Calculations on monoclinic As1 In1 N4 Zn2 (#7) with r²SCAN yield a bulk modulus K of 160 GPa.

When B1 O4 P1 (quartz type, P3121) is measured, the refractive index is 1.642 (at 589 nm, mean index). Calculations on cubic B1 O4 P1 (#216) with HSE06+BSE yield a binding energy of the first direct exciton of 1.251 eV and a n(589 nm) with excitonic effects of 1.523.

With r²SCAN, we obtain for orthorhombic C4 Co1 Sc3 (#71) an ε1 at 633 nm of 4.2 and an Im(ε) at 633 nm of 19.

With PBEsol, we obtain for 4H-ZnS (#186) (+1.2% (0001) biaxial strain) a (0001) out-of-plane strain of -0.770 %.

Calculations on fcc Pt (110)/cubic ZnS (110) with r2SCAN+rVV10 yield a shortest distance across the interface of 2.28 Å and an interfacial dipole of 0.90 eV.

With HSE06, we obtain for tetragonal Ge1 Li2 S4 Zn1 (#121) (remark: doubtful) a hole effective mass mh* harmonically averaged over directions of 0.684 m0.

Calculations on trigonal Ag1 Ga1 P2 Se6 (#163) with HSE06 yield a calculated band gap of the monolayer of 1.86 eV.

Calculations on V2MoO8 (Cm) with r2SCAN+rVV10 yield an average atomic basin volume of vanadium from Bader analysis of 6.7 Å³, an average atomic basin volume of molybdenum from Bader analysis of 8.9 Å³ and an average atomic basin volume of oxygen from Bader analysis of 14.5 Å³.

With r²SCAN, we obtain for CaHfAsP (R3m) a modulus of rigidity of 58.2 GPa, a modulus of elasticity of 141 GPa, a Poisson's ratio of 0.22, a theoretical density of 6.17 g/cc, a bulk modulus −V(∂P/∂V) of 83.1 GPa and a universal anisotropy factor AU of 0.51.

With r²SCAN, we obtain for monoclinic Ca4 Pd3 (#12) a spectral width of the hyperbolic regime of 0.00 eV and an average interband ε₂ between 800 and 2500 nm of 22.

Calculations on tetragonal Co2 Ti3 Zn1 (#123) with r²SCAN yield a free-carrier plasma energy without interband screening of 2.46 eV, a minimum unscreened ħω_p over polarizations of 0.82 eV, a lowest bulk plasmon energy of 15.49 eV, a total solar absorptance of an opaque surface of 47 %, a visible transmittance T_vis at a film thickness of 10 nm of 24 % and a spectral width of the hyperbolic regime of 0.00 eV.

With r2SCAN+rVV10, we obtain for triclinic C34H30O8 (#2) an electron band mass of 0.93 m0.

Calculations on monoclinic Ca1 Mn1 O8 S2 (#12) with r2SCAN+U yield a ΔE to next VB (same spin) of 0.28 eV.

With r2SCAN+U shifted to the HSE06 gap, we obtain for triclinic Cr1 O7 P2 Zn1 (#2) a n∞ of 1.69, an optical permittivity ε_opt of 2.86, an index of refraction n for 589 nm light of 1.70, a Δn (long-wavelength limit) of 0.044, a Δn at 589 nm of 0.045 and an Abbe no. of 71.

Calculations on cubic Ni1 Pd1 Sc1 Zn1 (#216) with r²SCAN yield a density of states at the Fermi level of 0.63 per eV per atom.

With PBE0, we obtain for the tin–strontium complex (Sn_Hf–Sr_Hf) in monoclinic HfO2 (remark: some electrons of Sn_Hf–Sr_Hf(-4) may be the host's own) a (−2/−4) transition level above the valence band of 5.34 eV.

Calculations on antiperovskite Gd3AlC with r²SCAN yield a 5d orbital population per Gd atom (occupied states) of 1.9, a band center ε_5d − EF of occupied Gd states of -1.64 eV, a 4f orbital population per Gd atom (occupied states) of 7.0, a band center ε_4f − EF of occupied Gd states of -4.80 eV, a 3p orbital population per Al atom (occupied states) of 2.5 and a band center ε_3p − EF of occupied Al states of -0.87 eV.

With r²SCAN, we obtain for orthorhombic La2 Sc1 Se5 Zn1 (#36) a La-5d N(EF) per eV per La atom of 0.44, a La-4f N(EF) per eV per La atom of 0.17, a Zn-3d N(EF) per eV per Zn atom of 0.001, a Sc-3d N(EF) per eV per Sc atom of 0.63 and a Se-4p N(EF) per eV per Se atom of 0.029.

With r²SCAN, we obtain for MgZn4S5 (R-3m) an electron band mass of 0.24 m0.

Calculations on Sr0.5Ca0.5SnO3/LaGa0.5Sc0.5O3 on SrZr0.5Ti0.5O3(001) with a dielectric-dependent hybrid+SOC (remark: this method failed a lab check: barrier for electrons) yield a band offset CBM(second layer) − CBM(first layer) of 2.624 eV.

Calculations on monoclinic F2 O1 Sn1 (#4) with r²SCAN yield a C11 of 122 GPa, a C12 of 54.3 GPa, a C13 of 68.7 GPa, a C22 of 173 GPa, a C23 of 64.2 GPa and a C33 of 156 GPa.

With r2SCAN+rVV10 with HSE06 band edges, we obtain for chalcopyrite-type CuPN2 (101) grown on cubic CuI (110) a band offset VBM(film) − VBM(substrate) of -0.675 eV and a band offset CBM(film) − CBM(substrate) of 0.0580 eV.

With mBEEF, we obtain for NaAsS2 (R-3m) an electron band mass of 0.27 m0.

In experiments on MnS (F-43m), the volume is 21.95 Å³/atom (diffraction). Calculations on gamma-MnS (P63mc) with PBEsol (remark: not the ground state) yield a volume per atom of 21.3 A^3/atom.

With rSCAN, we obtain for Y3GeC (Pm-3m) a calculated VBM–CBM gap of 0.00 eV.

Calculations on tetragonal Al3 Nb1 Ni12 (#123) with r²SCAN yield a density of states at the Fermi level of 0.48 per eV per atom.

Calculations on rhombohedral Ca1 Co1 O8 Se2 (#148) with r2SCAN+U yield a hole effective density of states (Nv) at room temperature of 6.6e+20 per cm³, a ΔE to next VB (same spin) of 0.11 eV and an energy separation between the spin-up and spin-down valence-band maxima of 0.29 eV.

Calculations on BiMgF6 (P-31c) with r²SCAN yield an E_f of -2.76 eV atom⁻¹.

Calculations on cubic CuCl (110) grown on cubic Mg2Ge (110) with r2SCAN+rVV10 with HSE06 band edges yield a band offset VBM(film) − VBM(substrate) of -1.67 eV and a band offset CBM(film) − CBM(substrate) of 0.27 eV.

Calculations on YGaSi (I41md) with r²SCAN yield a bulk modulus K of 94 GPa.

Calculations on cubic Cu3 Te4 Ti1 (#215) with r2SCAN+rVV10 yield an asymmetry parameter η of the Te EFG tensor of 0.00.

With r2SCAN+rVV10, we obtain for monoclinic Lu2 Po4 Yb1 (#10) a shortest Lu–Po bond length of 3.04 Å and a shortest Yb–Po bond length of 3.13 Å.